{"compound": "BiGeTe3", "space_group": "C2/m", "system": "hole transport", "method": "r2SCAN with spin–orbit coupling", "remark": "The undoped crystal's own electrons and holes change the coefficient by 10 μV/K or more up to 10²⁰ per cm³ at 300 K, up to 10²¹ at 600 K and up to 10²¹ at 900 K, and the second set's often at heavier doping and lower temperature too. Those values, of which some even have their sign reversed, hang on the overlap, and on giving electrons and holes the same relaxation time. r2SCAN can close a real gap. HSE06 gives these bands no gap", "absolute Seebeck coefficient S(T = 900 K) at doping level N = 1e+21 cm⁻³ [μV/K]": 73}
{"compound": "PdPtF6", "space_group": "P21/c", "method": "r2SCAN", "magnetization [T]": 0.22, "expt.": "PdPtF6 (phase not stated): saturation moment per atom = 0.212 μB (4.2 K)"}
{"compound": "Be2MgSe4Zn", "space_group": "Pmn2_1", "method": "r2SCAN", "calculated direct band gap [eV]": 3.34}
{"compound": "Si-terminated A15-structured V3Si(111) with a NiAl(110) overlayer", "method": "r2SCAN+rVV10", "work of separation (WoS) [J m⁻²]": 3.21, "work of adhesion (capped at twice the metal surface energy) [J m⁻²]": 3.21, "angle of contact [°]": 53, "interface spacing [Å]": 1.53}
{"compound": "Fe2TaTi", "space_group": "P4/mmm", "method": "r2SCAN", "calculated band gap in the presence of spin-orbit coupling [eV]": 0.00}
{"compound": "LiMnCrO4", "space_group": "P4122", "method": "r2SCAN+U", "calculated direct band gap [eV]": 2.13}
{"compound": "SrGa2Se4", "space_group": "I422", "method": "r2SCAN", "hole effective mass m_h* harmonically averaged over directions [m0]": 0.719, "maximum phonon frequency at Γ (simulation cell) [1/cm]": 289.0}
{"compound": "C12H8INO2", "space_group": "Fdd2", "method": "r2SCAN+rVV10", "volume [Å³ per atom]": 11, "expt.": "volume = 11.64 Å³/atom (293 K, diffraction)"}
{"compound": "fcc Ni", "method": "r2SCAN", "vibrational free energy F_vib at T = 50 K [meV per atom]": 39, "vibrational free energy F_vib at T = 100 K [meV per atom]": 37, "vibrational free energy F_vib at T = 200 K [meV per atom]": 24, "vibrational free energy F_vib at T = 298 K [meV per atom]": 1, "vibrational free energy F_vib at T = 600 K [meV per atom]": -112, "vibrational free energy F_vib at T = 1000 K [meV per atom]": -321}
{"compound": "Al3Ni5", "space_group": "Cmmm", "method": "r2SCAN", "real relative permittivity (n² − k²) at 633 nm": -9.4, "optical dielectric constant (imaginary part, 633 nm)": 19}
{"compound": "BrCeMoO4", "space_group": "Pc", "method": "r2SCAN+U", "calculated energy gap [eV]": 1.4}
{"compound": "HfRuTa2", "space_group": "Immm", "method": "r2SCAN", "ratio of absorption cross-section to particle volume for a small sphere suspended in water at wavelengths of 400 to 700 nm [μm²/μm³]": 9.3, "ratio of absorption cross-section to particle volume for a small sphere suspended in water at wavelengths of 700 to 1350 nm [μm²/μm³]": 3.9}
{"compound": "Br4S9V4", "space_group": "P4/nmm", "method": "HSE06", "calculated direct band gap [eV]": 1.70}
{"compound": "FeHf2Ru", "space_group": "P4/mmm", "method": "r2SCAN with spin–orbit coupling", "magnetocrystalline anisotropy K [MJ/m³]": -1.09, "magnetic anisotropy energy (MAE) [meV per magnetic atom]": -0.44}
{"compound": "I7STa3", "space_group": "P3m1", "method": "r2SCAN+rVV10", "energy above the hull (EAH) [meV per atom]": 0.0, "cohesive energy [eV atom⁻¹]": 4.14, "mass density [g/cc]": 7.24, "DFT+SOC formation energy [eV atom⁻¹]": -0.641}
{"compound": "Sn2PbSi", "space_group": "C2", "system": "on the lattice of Sn2GeSi", "method": "PBEsol", "mean NN distance [Å]": 2.452, "average distance from the Pb site to its 4 nearest neighbors [Å]": 2.701}